PBEsol run on NaCl-type lanthanum monosulfide, +3% biaxial strain in (001), no Poisson relaxation finished: resistivity–mean free path product in the basal plane = 12.06 10⁻¹⁶ Ω m², c-axis resistivity–mean free path product = 10.71 10⁻¹⁶ Ω m², strain energy per atom = 30.19 meV/atom, mean in-plane stress (negative in compression) = 6.004 GPa
r2SCAN+rVV10 run on cubic Bi4 Li5 Pt4 in P-43m, no. 215 finished: planar-surface αs = 33 %, middle principal plasma frequency normalised by the highest = 1
PBE+D3(BJ) run on MnGaAlSe4 in R3m, sheet, 1 layer finished: cleavage energy = 0.44 J m⁻²
PBEsol run on cubic perovskite CsCaBr3 in Pm-3m finished: lowest zone-center optical phonon frequency (negative if imaginary) = 28.21 cm⁻¹
r2SCAN+rVV10 run on orthorhombic bismuth tellurobromide (BiTeBr) in Pnma, no. 62 (remark: without LO-TO splitting) finished: ω_max(Γ) = 152 cm⁻¹; vs measured: BiTeBr (ambient-pressure layered phase, BiTeI type, P3m1): highest zone-centre phonon 152 cm⁻¹ (single crystal, 300 K, Raman spectroscopy)
PBEsol run on tetragonal In2 Mn1 Sn1 Te4 in I-42m, no. 121, +1.6% (001) biaxial strain finished: largest local magnetic moment (spin contribution) = 4.036 Bohr magnetons, strain energy per atom = 1.942 meV/atom, mean in-plane stress (negative in compression) = 0.698 GPa
PBEsol run on Heusler HfPd2Al in Fm-3m finished: V/N = 16.0 Å³ per atom
r2SCAN+rVV10 run on trigonal Hf2 Lu1 O6 Rb1 in P-3m1, no. 164 finished: calculated band gap Eg = 4.25 eV
optB88-vdW run on Mg4Ag3AuSb4 in P-43m finished: N(E) within ~0.4 eV of EF = 0.153 states/eV per atom
r²SCAN run on rhombohedral Ba2BiTaO6 finished: Fröhlich polaron mass for electrons = 0.793 mₑ, Fröhlich αe = 2.06, large-polaron binding energy Ep (electrons) = 142.2 meV, mean LO-phonon energy ELO = 67 meV, high-frequency dielectric constant ε∞ used in the polaron model = 5.14
r²SCAN run on hexagonal Hg3 Pd2 Pt1 Ra3 in P-62m, no. 189 finished: magnetization M = 0.00 μB/atom
r²SCAN run on cubic O3 Pb1 Pt1 in Fd-3m, no. 227 finished: V/N = 13.8 Å³ per atom
r2SCAN+rVV10 run on rhombohedral Cl2 Hf1 Zr1 in R3m, no. 160 finished: width of the photon-energy range with indefinite permittivity = 0.00 eV, CIELAB chroma = 8, L* = 64, colour coordinate a* = 1, CIE b* = -8, planar-surface αs = 67 %
the learned potential PET-OMATPES, at its own relaxed structure and not DFT's run on orthorhombic Mg4 Ni6 Zr5 in Amm2, no. 38 finished: mean atomic volume of the MLFF-optimized structure = 16.99 Å³ per atom, MLFF-predicted E_form after MLFF relaxation = -0.305 eV atom⁻¹, energy relative to competing phases from a machine-learning potential at its own optimized geometries = 36 meV/atom
PET-MAD-S 1.6 (machine-learned potential) run on alpha-Ti in P63/mmc, +1.6% biaxial strain in the (0001) plane finished: lowest zone-center optical phonon frequency (negative if imaginary) = 113.0 cm⁻¹
r²SCAN run on tetragonal Ag1 Al2 Ti1 in P4/mmm, no. 123 (remark: without LO-TO splitting) finished: ω_max(Γ) = 298 cm⁻¹